Simulation summary

| Formula | Symmetry | Case | Functional | Remark | Result | lab value |
|---|---|---|---|---|---|---|
| hexagonal Ni₂NbSb | P6₃/mmc, no. 194 | - | r2SCAN | - | unscreened Drude ħω_p 1.94 eV; minimum unscreened plasma energy over polarizations 1.62 eV; position of the lowest plasmon resonance 15.67 eV; total solar absorptance of an opaque surface 47 %; VLT (10 nm film) 17 %; width of the energy range where the principal components of Re ε differ in sign 0.00 eV | - |
| AuCu3-type YTl₃ | - | - | MACE-MPA-0 (machine-learned potential) | - | volume per atom 27.3 A^3/atom | volume 25.63 Å³/atom (diffraction) |
| CaPtZn2Si | Imm2 | - | r2SCAN | - | electronic density of states N(EF) with SO coupling 0.42 per eV per atom; cohesive energy per atom with spin-orbit coupling (SOC) 3.55 eV atom⁻¹ | - |
| rhombohedral Ca₃LaPt₈ | R3m, no. 160 | - | r2SCAN | - | R(450 nm) 51 %; R(550 nm) 58 %; R(633 nm) 57 %; R(650 nm) 58 % | - |
| orthorhombic KLi₂BO₃ | Pnma, no. 62 | electrons in the conduction band | HSE06 with spin–orbit coupling | - | maximum PF/τ at 300 K 3.2 ×10¹⁰ W/(m K² s); maximum PF/τ at 600 K 8.9 ×10¹⁰ W/(m K² s); maximum PF/τ at 900 K 16 ×10¹⁰ W/(m K² s) | - |
| amorphous Zr₂₅.₆Al₄.₄Si₄.₁O₆₅.₉ | - | - | r2SCAN+rVV10 | a learned potential made the glass | harmonic cV at 500 K 0.601 J/g·K; harmonic cV at 600 K 0.625 J/g·K | - |
| tetragonal Sc₂FeIr₉ | P4/mmm, no. 123 | - | r2SCAN | - | net spin moment 0.00 Bohr magnetons per atom | - |
| perovskite-type GdRh₃B | - | - | r2SCAN | - | absorptive part of the interband relative permittivity at 3 eV 14; absorptive part of the interband relative permittivity at 5 eV 9.5 | - |
| Ba3Al2GeSi | C2/m | - | r2SCAN | - | E_f -0.52 eV atom⁻¹ | - |
| tetragonal La₂Ce₂O₅Se₂ | I4/mmm, no. 139 | - | r2SCAN | - | energy above the hull (EAH) 87 meV per atom; cohesive energy 6.45 eV atom⁻¹; ρ 5.74 g/cm³ | - |
| hexagonal ScMgZn | P-62m, no. 189 | - | r2SCAN | - | N(EF) 0.52 per eV per atom | - |
| D022 NbGa₃ | - | +0.8% strain applied along the [001] axis | PET-OMat-S (machine-learned potential) | - | wavenumber of the lowest-lying optical phonon at the Brillouin zone centre (negative if imaginary) 86.70 cm-1 | - |